- Sc2Si5V4 (space group Ibam): r2SCAN largest sphere-integrated spin magnetic moment 0.72 Bohr magnetons
- Y2Fe3Sn5 (space group C2/m): r2SCAN largest sphere-integrated spin magnetic moment 2.67 Bohr magnetons, energy difference E_non-AM − EAM between the most stable non-altermagnetic and altermagnetic orders -56 meV per magnetic atom
- Au2InNiO6 (space group C2/c): r2SCAN+U largest sphere-integrated spin magnetic moment 1.03 Bohr magnetons
- MgZn2V3O8 (space group C2/m): r2SCAN+U largest sphere-integrated spin magnetic moment 1.42 Bohr magnetons
- CrCmOTe2 (space group C2/m): r2SCAN largest sphere-integrated spin magnetic moment 6.39 Bohr magnetons
- Ca2O8Ta2V (space group C2/c): r2SCAN+U largest sphere-integrated spin magnetic moment 2.22 Bohr magnetons
- Ti3NbMn (space group C2/m): r2SCAN largest sphere-integrated spin magnetic moment 2.54 Bohr magnetons
- cobalt(III) phosphate (space group C2221): r2SCAN+U largest sphere-integrated spin magnetic moment 2.90 Bohr magnetons, mean spin-splitting energy over the uppermost 1 eV of the occupied bands 0.039 eV, mean spin-splitting energy over the first 1 eV of the unoccupied bands 0.006 eV, energy difference E_non-AM − EAM between the most stable non-altermagnetic and altermagnetic orders 6.8 meV per magnetic atom; vs experiment: CoPO4 (Pnma): ordered moment = 3.1 μB (for Co, neutron powder diffraction)
- antifluorite Br6H8N2Re: r2SCAN+rVV10 largest sphere-integrated spin magnetic moment 1.96 Bohr magnetons
- A15 PtV3 (space group Pm-3n): r2SCAN largest sphere-integrated spin magnetic moment 0.71 Bohr magnetons
- Cs2O12U3W (space group C2/m): r2SCAN+U largest sphere-integrated spin magnetic moment 0.90 Bohr magnetons, energy difference E_non-AM − EAM between the most stable non-altermagnetic and altermagnetic orders -0.3 meV per magnetic atom
- HfSn3Ti12 (space group Pmmm): r2SCAN largest sphere-integrated spin magnetic moment 0.80 Bohr magnetons
- iron indium sulfide (space group I-42m): r2SCAN+rVV10 largest sphere-integrated spin magnetic moment 3.27 Bohr magnetons
- AlBiIrO6 (space group P-31c): r2SCAN largest sphere-integrated spin magnetic moment 1.01 Bohr magnetons
- BiCu3F12K2 (space group C2/m): r2SCAN+U largest sphere-integrated spin magnetic moment 1.21 Bohr magnetons
- FeGe2In3Y3 (space group P-62m): r2SCAN largest sphere-integrated spin magnetic moment 2.42 Bohr magnetons
- K2WCl6 (space group C2/m): r2SCAN+U+rVV10 largest sphere-integrated spin magnetic moment 1.25 Bohr magnetons
- Na2PaPo3 (space group C2/m): r2SCAN+rVV10 largest sphere-integrated spin magnetic moment 1.11 Bohr magnetons
- FeTa4Te4 (space group Pbam): r2SCAN+rVV10 largest sphere-integrated spin magnetic moment 1.43 Bohr magnetons, energy difference E_non-AM − EAM between the most stable non-altermagnetic and altermagnetic orders -1.2 meV per magnetic atom
- CuF3Li (space group Cc): r2SCAN+U largest sphere-integrated spin magnetic moment 0.80 Bohr magnetons, energy difference E_non-AM − EAM between the most stable non-altermagnetic and altermagnetic orders -2.7 meV per magnetic atom
- HfFe (space group Pm-3m): r2SCAN largest sphere-integrated spin magnetic moment 0.92 Bohr magnetons
- Cl9Mg2MnRb3 (space group P-3m1): r2SCAN+U+rVV10 largest sphere-integrated spin magnetic moment 4.48 Bohr magnetons
- Mo3Mn8Ir (space group P3m1): r2SCAN largest sphere-integrated spin magnetic moment 2.89 Bohr magnetons
- PaSe4Sn2 (space group Pbam): r2SCAN+rVV10 largest sphere-integrated spin magnetic moment 0.97 Bohr magnetons